First-principles data

Nd$_{2}$TeS$_{2}$ (P$\bar{3}$m1) by DFT-PBE => mean atomic volume 29 Å³/atom; vs experiment: volume 28.33 Å³/atom (diffraction)
boron antimonide (BSb) (F$\bar{4}$3m) by PET-OMAD-S (machine-learned potential) => mean atomic volume 18 Å³/atom
barium metaplumbate (BaPbO$_{3}$) (R3m) by DFT-PBE => mean atomic volume 17 Å³/atom; vs experiment: BaPbO3 (C2/m): volume 15.47 Å³/atom (diffraction)
Mn$_{3}$Pd$_{3}$AsP$_{2}$ (P$\bar{6}$) by DFT-PBEsol => mean atomic volume 14 Å³/atom
cesium yttrium magnesium telluride (CsYMgTe$_{3}$) (Cmcm) by DFT-PBE => mean atomic volume 39 Å³/atom
sodium platinum boride (NaPtB) (Cmce) by DFT (r2SCAN) => mean atomic volume 18 Å³/atom
TaVC2 (P-6m2) by PET-MAD-S 1.6 (machine-learned potential) => mean atomic volume 12 Å³/atom
lithium ruthenium rhodium silicide (Li$_{5}$Ru$_{6}$Rh$_{4}$Si$_{5}$) (I4/mmm) by DFT (r2SCAN) => mean atomic volume 12 Å³/atom
potassium hexaiodotechnetate(IV) (K$_{2}$TcI$_{6}$) (P2$_{1}$/c) by DFT (r2SCAN) => mean atomic volume 40 Å³/atom; vs experiment: volume 38.60 Å³/atom (diffraction)
GaAlBAs$_{3}$ (P3m1) by DFT (LDA) => mean atomic volume 20 Å³/atom
SiB$_{2}$P$_{2}$ (R3m), no spin by DFT (r2SCAN) => mean atomic volume 13 Å³/atom
Ra$_{2}$FeGeO$_{6}$ (P2$_{1}$) by DFT (r2SCAN) => mean atomic volume 18 Å³/atom